Simulation summary

When Ti3Ru2Pd [P4/mmm] is calculated with r2SCAN, the interband ε2 (0.5 eV) is 61, the interband ε2 (0.75 eV) is 37, the interband ε2 (1 eV) is 30, the interband ε2 (1.25 eV) is 24, the interband ε2 (1.5 eV) is 21 and the interband ε2 (2 eV) is 23.
When Al2S3 (aluminum sulfide) [C2/m] (biaxial ε∥ = -3%, (001) plane) is calculated with vdW-DF, the lowest optical phonon at the zone centre (negative if imaginary) is 42.59 cm⁻¹.
When the indium (101)/Co2Si-type dinickel silicide (100) interface is calculated with r2SCAN+rVV10, the work of separation is 2.15 J/m², the work of adhesion (at most twice the metal's surface energy) is 1.03 J/m², the contact angle is 0 degrees and the spacing is 1.73 Å.
We ran GLLB-SC on a two-dimensional (2D) nanosheet of ε-indium monoselenide [P-6m2] (layer count 1) and found that its hole mass (harmonic mean over directions) is 4.305 m_e.
We ran r2SCAN+rVV10 with independent particles and HSE06's gap, at long wavelengths on stannite-type Cu2CdGeTe4 and found that its long-wave birefringence by independent particles is 0.203 and its long-wave refractive index by independent particles is 3.52.
When Cu2NiF9 [C2] is calculated with r2SCAN+U, the quadrupole coupling size (Ni) is 61.2 MHz and the highest NQR line (Ni) is 30.8 MHz.
We ran r2SCAN+rVV10 on Sc(HCO2)3 (scandium formate) [R-3c] and found that its gap slope with pressure is -60.2 meV/GPa, its computed gap slope with log volume is 1.23 eV, its computed least direct gap slope with log volume is 1.01 eV and its hydrostatic bulk modulus is 20.4 GPa.
We ran rMS-RPBEl on the (11-20) surface plane of Y2PdAs2 [P6_3mc] (8.5 Å thick) and found that its computed smallest direct gap is 0.263 eV.
When Mg7(HAsO4)4(AsO4)2 [P-1] is calculated with HSE06, the computed band gap is 5.63 eV.
When Ca2Pd4AgGa3 [P-4m2] is calculated with r2SCAN, the absorption of a small sphere in water (400 to 700 nm) is 28 μm²/μm³ and the absorption of a small sphere in water (700 to 1350 nm) is 4.3 μm²/μm³.
When electrons in Ba2ZnHfS5 [Cmc21] is calculated with HSE06 with spin–orbit coupling, the highest power factor over relaxation time (300 K) is 5.9 ×10¹⁰ W/(m K² s), the highest power factor over relaxation time (600 K) is 14 ×10¹⁰ W/(m K² s) and the highest power factor over relaxation time (900 K) is 21 ×10¹⁰ W/(m K² s).
We ran r2SCAN on V6W5Al [Cmmm] and found that its states at the Fermi level per eV per atom of its element (V 3d) is 1.02, its states at the Fermi level per eV per atom of its element (W 5d) is 0.64 and its states at the Fermi level per eV per atom of its element (Al 3p) is 0.29.
When BaSe2S [P-42_1m] is calculated with r2SCAN with spin–orbit coupling (remark: The undoped crystal's own electrons and holes change the coefficient by 10 μV/K or more up to 10¹⁸ per cm³ at 900 K, and the second set's often at heavier doping and lower temperature too. Those values hang on the gap, and on giving electrons and holes the same relaxation time. r2SCAN usually makes a gap too narrow. HSE06 gives these bands a gap of 1.86 eV), the undoped Seebeck coefficient (600 K) is -648 μV/K and the undoped Seebeck coefficient (900 K) is -402 μV/K.
When GaNbS2 [P-6m2] is calculated with r2SCAN, the mean interband ε2 from 800 to 2500 nm is 6.7.
We ran r2SCAN+rVV10 with HSE06 band edges on P-6m2 MoP(10-10) on P21/m ZrSe3(001) (remark: this method failed a lab check: a barrier's change between two metals on one substrate) and found that its electron barrier is 0.41 eV and its hole barrier is 0.54 eV.
When PoCl [C2/m] (biaxial ε∥ = +0.75%, (001) plane) is calculated with LDA (remark: doubtful: it relaxed to a cell whose proportions differ from the given one's by over 8%; without LO-TO splitting), the top optical phonon is 190 cm-1.
When Sr2Pt3ZnAl4 [P-4m2] is calculated with r2SCAN, the states at Fermi level with spin-orbit coupling is 0.50 per eV per atom.
When AgAlTeSe [Cc] is calculated with r2SCAN+rVV10, the bulk modulus is 55 GPa.
When TlRuO4Cl [C2/m] is calculated with r2SCAN+rVV10, the field gradient Vzz (Cl) is 13.0 ×10²¹ V/m², the field gradient's asymmetry (Cl) is 0.65, the quadrupole coupling size (Cl) is 25.6 MHz and the highest NQR line (Cl) is 13.7 MHz.
When C2H7NS [Cc] (3 GPa) is calculated with rVV10, the volume is 8.1 Å³/atom. In the lab, C2H7NS (Cc) at ambient pressure shows a volume of 9.54 Å³/atom (193 K, diffraction).
When Ca2Pt2AsP [Pmc21] is calculated with r2SCAN, the density is 7.76 g/cm³.
When Pt2GaGe [P2_1/m] is calculated with r2SCAN, the elastic constant (C11) is 279 GPa, the elastic constant (C12) is 149 GPa, the elastic constant (C13) is 133 GPa, the elastic constant (C22) is 176 GPa, the elastic constant (C23) is 105 GPa and the elastic constant (C33) is 193 GPa.
We ran r2SCAN on VMoRh6 [P-6m2] and found that its states at the Fermi level is 0.62 per eV per atom.
We ran r2SCAN+rVV10 with HSE06 band edges on 4H silicon carbide (11-20) with a diiron boride (001) [I4/mcm] overlayer (remark: this method failed a lab check: a barrier's change between two metals on one substrate) and found that its hole barrier is 1.72 eV.